{"compound": "LaFeGe2", "space_group": "P-1", "method": "DFT-r2SCAN", "d(log moment)/d(log volume)": 1.00, "incompressibility K [GPa]": 84.5}
{"compound": "V12FeAl3", "space_group": "No. 47", "method": "DFT-r2SCAN", "orbital-resolved DOS at EF for V 3d (eV⁻¹ per V atom)": 1.20, "orbital-resolved DOS at EF for Fe 3d (eV⁻¹ per Fe atom)": 0.42, "orbital-resolved DOS at EF for Al 3p (eV⁻¹ per Al atom)": 0.20}
{"compound": "PtAuGe3", "space_group": "No. 12", "method": "DFT-r2SCAN", "bandgap calculated with spin–orbit coupling (SOC) [eV]": 0.00}
{"compound": "Sr3B6O11F2", "space_group": "No. 4", "system": "O monovacancy, 2a site, fractional coordinates 0.31, 0.02, 0.69, growth limit where the defect forms most readily", "method": "r²SCAN with HSE06 band edges", "remark": "further charges may be stable", "formation energy in the +2 charge state with the Fermi level at the valence band maximum [eV]": -5.39, "formation energy in the +1 charge state with the Fermi level at the valence band maximum [eV]": -1.46, "formation energy in the 0 charge state with the Fermi level at the valence band maximum [eV]": 1.77}
{"compound": "majindeite (Mg2Mo3O8)", "method": "DFT-r2SCAN", "energy above the ground-state hull [meV per atom]": 59, "E_coh [eV/atom]": 5.68, "crystallographic density Dx [g/cm^3]": 5.21}
{"compound": "Zr3Ir2Zn3", "space_group": "P-62m", "method": "DFT-r2SCAN", "unscreened Drude ħω_p [eV]": 3.97, "smallest eigenvalue of the unscreened plasma frequency tensor [eV]": 3.06, "lowest plasmon frequency [eV]": 14.76, "Q_LSP (−ε′/ε″) at 633 nm": 0.15, "solar absorptance αs (opaque) [%]": 37, "luminous transmittance T_lum for a 10 nm thin film [%]": 23}
{"compound": "RbFeMo2O8", "space_group": "No. 164", "method": "r²SCAN+U", "TCW [K]": -2.7}
{"compound": "Cu2GeTe4", "space_group": "No. 121", "method": "r²SCAN+rVV10", "average interband ε₂ between 800 and 2500 nm": 17}
{"compound": "Ba3ZrSn2O9", "space_group": "No. 164", "method": "DFT-HSE06", "computed minimum vertical band gap [eV]": 4.748}
{"compound": "BaInGa2", "space_group": "No. 62", "method": "DFT-r2SCAN", "ε2 at 0.5 eV excluding the intraband (Drude) term": 35, "ε2 at 0.75 eV excluding the intraband (Drude) term": 24, "ε2 at 1 eV excluding the intraband (Drude) term": 26, "ε2 at 1.25 eV excluding the intraband (Drude) term": 25, "ε2 at 1.5 eV excluding the intraband (Drude) term": 25, "ε2 at 2 eV excluding the intraband (Drude) term": 25}
{"compound": "CrHf3S8", "space_group": "R-3m", "method": "r²SCAN+rVV10", "d(log moment)/d(log volume)": 0.23, "incompressibility K [GPa]": 32.9}
{"compound": "FeCu3Al4", "space_group": "No. 123", "method": "DFT-r2SCAN", "remark": "metallic, and in good metals electrons carry most of the heat", "K/μ": 1.87, "longitudinal speed of sound [km s⁻¹]": 6.32, "speed of sound (transverse waves) [km s⁻¹]": 3.53, "average speed of sound [km s⁻¹]": 3.93, "θ_Debye [K]": 503, "κL,min [W/(m·K)]": 1.4}
{"compound": "Cu4ZnGe", "space_group": "No. 63", "method": "DFT-r2SCAN", "main component Vzz of the EFG tensor at Zn [×10²¹ V/m²]": -5.28, "zinc electric field gradient (EFG) asymmetry parameter": 0.82, "magnitude of the Zn quadrupole coupling constant [MHz]": 15.6, "max. NQR freq. (Zn) [MHz]": 4.24, "main component Vzz of the EFG tensor at Ge [×10²¹ V/m²]": 6.28, "germanium electric field gradient (EFG) asymmetry parameter": 0.58}
{"compound": "CoNiGe4", "space_group": "R-3m", "system": "at 2.5 GPa", "method": "DFT-HSE06", "electronic DOS in a window of about ±0.2 eV centered on the Fermi energy [states/eV per atom]": 0.189}
{"compound": "Y5Ir2Ag2", "space_group": "No. 64", "method": "DFT-r2SCAN", "minimum Ir–Ir interatomic distance [Å]": 2.77, "NN Y–Ir separation [Å]": 2.87, "NN Y–Ag separation [Å]": 3.07}
{"compound": "ZnCN2", "space_group": "No. 160", "method": "r²SCAN+rVV10", "magnetic moment per atom [μB/atom]": 0.00}
{"compound": "InGa2MoO6", "space_group": "No. 15", "method": "r²SCAN+U", "computed electronic band gap [eV]": 1.44}
{"compound": "C6H2F4", "space_group": "No. 14", "system": "pressure: 8 GPa", "method": "r²SCAN+D3(BJ)", "lattice constant a [Å]": 4.103, "unit-cell parameter b [Å]": 9.127, "unit-cell edge length c [Å]": 5.520, "crystallographic density Dx [g/cm^3]": 2.475, "average distance from each atom to its closest neighbor [Å]": 1.248, "shortest F–neighbor distance in the first coordination shell [Å]": 1.336, "measured": "C6H2F4 (P21/c): a = 4.472, b = 10.285, c = 6.342 Å (single crystal, 135 K, single-crystal diffraction, on the paper's own axes)"}
{"compound": "NH4NbO(C2O4)2·4H2O", "space_group": "P21/m", "method": "DFT-HSE06", "computed electronic band gap [eV]": 5.19}
{"compound": "CoVO3", "space_group": "P-1", "system": "at 300 K", "method": "r²SCAN+U", "intragranular κ_lat along the a axis (grain size 100 nm) [W/(m·K)]": 6.9, "phonon thermal conductivity in the b direction inside one 100 nm grain [W/(m·K)]": 6.6, "κL ∥ c (within one 100 nm grain) [W/(m·K)]": 5.9}
{"compound": "Co2RhNi3Cd6", "space_group": "No. 71", "method": "SevenNet-l3i5 (machine-learned potential)", "minimum optical phonon frequency ω_min at the Γ point (imaginary modes negative) [cm-1]": 49.81}
{"compound": "LaNb2Ru2", "space_group": "I4/mmm", "method": "DFT-r2SCAN", "4d orbital population per Ru atom (occupied states)": 7.3, "centroid of the occupied Ru 4d PDOS (EF = 0) [eV]": -2.58}
{"compound": "InCmCl6", "space_group": "C2", "method": "r²SCAN+rVV10", "depth of the other spin channel's band edge below the valence band maximum [eV]": 0.52, "opposite-spin CBM relative to the overall CBM [eV]": 0.01}
{"compound": "Ta3C2P", "space_group": "P63/mmc", "method": "DFT-r2SCAN", "remark": "metallic, and in good metals electrons carry most of the heat", "electronic contribution to the thermal conductivity (WF law, PBEsol, 300 K) [W/(m·K)]": 16, "K/μ": 1.59, "longitudinal speed of sound [km s⁻¹]": 6.32, "speed of sound (transverse waves) [km s⁻¹]": 3.69, "average speed of sound [km s⁻¹]": 4.09, "θ_Debye [K]": 525, "κL,min [W/(m·K)]": 1.4}